[r2SCAN+D3(BJ)] Te2Se (space group R3m), biaxially strained by -1.2% in the (0001) plane: mean atomic volume = 30.4 A^3/atom
[rigid-ion Morse (force field)] barium nickel oxide BaNiO2 (space group Cmcm) (remark: doubtful: it relaxed to a cell whose proportions differ from the given one's by over 8%): mean atomic volume = 17.2 A^3/atom [measured: volume 15.66 Å³/atom (diffraction)]
[PET-MAD-S 1.6 (machine-learned potential)] D022 TaPd3 (space group I4/mmm): mean atomic volume = 15.2 A^3/atom [measured: volume 15.01 Å³/atom (diffraction)]
[r2SCAN] barium lanthanum silver sulfide Ba2LaAg5S6 (space group C2/m): mean atomic volume = 24.0 A^3/atom [measured: volume 23.47 Å³/atom (diffraction)]
[PET-OMAD-S (machine-learned potential)] calcium indium iridium germanide CaIn2Ir4Ge4 (space group I-42m): mean atomic volume = 18.8 A^3/atom
[OFR2] Ca4Co2NiPtN4 (space group Fmmm): mean atomic volume = 14.9 A^3/atom
[PET-OMAD-S (machine-learned potential)] WAl (space group P-6m2): mean atomic volume = 15.2 A^3/atom
[r2SCAN0] monoclinic Cu2SiS3, pressure: 10 GPa: mean atomic volume = 16.0 A^3/atom
[mBEEF] Pt4BP (space group P4/mmm): mean atomic volume = 13.7 A^3/atom
[r2SCAN+rVV10] NaSbF4 (sodium tetrafluoroantimonate) (space group P21/c): mean atomic volume = 14.7 A^3/atom [measured: volume 15.83 Å³/atom (diffraction)]
[r2SCAN] strontium ruthenium niobium oxide Sr2RuNbO6 (space group P21/c): mean atomic volume = 12.6 A^3/atom
[LDA] DyVO4 (space group I41/amd): mean atomic volume = 12.7 A^3/atom [measured: volume 13.34 Å³/atom (diffraction)]
[r2SCAN] Mg4SSe3 (space group Pm-3m), pressure: 12 GPa: mean atomic volume = 17.3 A^3/atom
[r2SCAN] Ge2PoO6 (space group P-31m): mean atomic volume = 11.3 A^3/atom
[MACE-MPA-0 (machine-learned potential)] Hg5CdSe2Te4 (space group Cm), pressure: 3 GPa: mean atomic volume = 32.5 A^3/atom
[PBEsol] Ca-Cu-Au-Sn compound CaCuAuSn2 (space group P1): mean atomic volume = 22.4 A^3/atom